{"compound": "Cs1 Se3 Y1 Zn1", "space_group": "Cmcm", "system": "substitutional N impurity at the Se site (N_Se) (4-fold site), 1 out of 18", "experiment": "undoped Cs1 Se3 Y1 Zn1 (Cmcm): band gap 2.41 eV ((010) face, optical)", "method": "DFT-r2SCAN", "remark": "doubtful: the moment doesn't fit the electron count, so bands are partly filled on this k-mesh", "theoretical largest energy gap near the Fermi level [eV]": 2.573, "theoretical highest occupied to lowest unoccupied eigenvalue gap [eV]": 0.000}
{"compound": "Se3 Tl2 Zr1", "space_group": "P2₁/m", "method": "r2SCAN+rVV10", "electron effective mass m* [mₑ]": 1.00}
{"compound": "Au1 F6 Pd1", "space_group": "P2₁/c", "method": "r2SCAN+rVV10", "remark": "without LO-TO splitting", "top zone-centre optical mode [cm^-1]": 608}
{"compound": "B3 Ni1 Sc1", "space_group": "Cmcm", "method": "DFT-r2SCAN", "shear modulus G [GPa]": 173, "E [GPa]": 409, "Poisson ratio (ν)": 0.18, "D_calc [g/cm^3]": 4.94, "modulus of hydrostatic compression [GPa]": 213, "universal elastic anisotropy index": 0.12}
{"compound": "Bi1 Rh2 Si1", "space_group": "Pmc2₁", "method": "DFT-r2SCAN", "principal EFG component Vzz at the Si site [×10²¹ V/m²]": 5.85, "electric field gradient asymmetry η at the silicon nucleus": 0.37, "principal EFG component Vzz at the Bi site [×10²¹ V/m²]": 22.8, "electric field gradient asymmetry η at the bismuth nucleus": 0.66, "absolute value of eQV_zz/h at the bismuth nucleus [MHz]": 232, "Bi NQR frequency ν_NQR (highest line) [MHz]": 37.3}
{"compound": "TaW2TcS8", "space_group": "Cmcm", "method": "r2SCAN with independent particles and HSE06's gap, where absorption reaches 1 per μm", "remark": "by direct transitions alone, 0.89 eV above the indirect gap", "photon energy at α = 1 × 10⁴ cm⁻¹ [eV]": 1.92}
{"compound": "Ge1 Ir1", "space_group": "P2₁3", "experiment": "Ge1 Ir1 (Pnma): formation enthalpy -66.21 kJ/mol (direct synthesis calorimetry)", "method": "PET-OMAD-S (machine-learned potential)", "E_f [eV per atom]": -0.23}
{"compound": "C1 Ge2 Si4 Sn1", "space_group": "Cm", "method": "PET-OMAD-S (machine-learned potential)", "bulk modulus B0 [GPa]": 89}
{"compound": "Cd2 Hg1 Sb4 Zn1 (100) surface", "space_group": "P2₁", "method": "DFT-r2SCAN", "surface energy [J m-2]": 0.32}
{"compound": "Ba3 O5 Ti1", "space_group": "P4/ncc", "method": "DFT-r2SCAN", "total magnetic moment per atom [Bohr magnetons per atom]": 0.00}
{"compound": "O3 Pd1 Te1", "space_group": "P2₁/m", "method": "r2SCAN+rVV10", "46 component of the elastic stiffness tensor in Voigt notation [GPa]": -12.7}
{"compound": "Ca1 Cu1 Sb1", "space_group": "P6₃/mmc", "system": "missing Cu atom (V_Cu), in the growth limit that most favours this defect", "method": "r2SCAN with HSE06 band edges", "remark": "Its formation energy is below zero at every Fermi level, so either the crystal takes up this defect in bulk, or a competing phase that would limit it isn't listed", "formation energy at the VBM for charge state 0 [eV]": -0.33, "formation energy at the VBM for charge state -1 [eV]": -0.32}
{"compound": "Ba2 La1 O6 Sb1", "space_group": "R3̄", "method": "DFT-r2SCAN", "vibrational Helmholtz energy A_vib at 50 K [meV per atom]": 51, "vibrational Helmholtz energy A_vib at 100 K [meV per atom]": 48, "vibrational Helmholtz energy A_vib at 200 K [meV per atom]": 33, "vibrational Helmholtz energy A_vib at 298 K [meV per atom]": 9, "vibrational Helmholtz energy A_vib at 600 K [meV per atom]": -102, "vibrational Helmholtz energy A_vib at 1000 K [meV per atom]": -307}
{"compound": "Sc2CrC2", "space_group": "C2/m", "system": "(001) surface, 16.5 Å film", "method": "DFT-PBEsol", "surface energy [J m-2]": 2.23}
{"compound": "CeRu4Sb12", "space_group": "Im-3", "experiment": "a = 9.272 Å", "method": "r2SCAN+rVV10", "a-axis length [Å]": 9.291}
{"compound": "BaYAu2", "space_group": "P4/mmm", "system": "on the lattice of BaCaAu2", "method": "DFT-HSE06", "remark": "doubtful", "density of states N(E) averaged over approximately EF ± 0.2 eV [states/eV per atom]": 0.747, "Fermi velocity averaged over the Fermi surface [10⁵ m/s]": 5.028}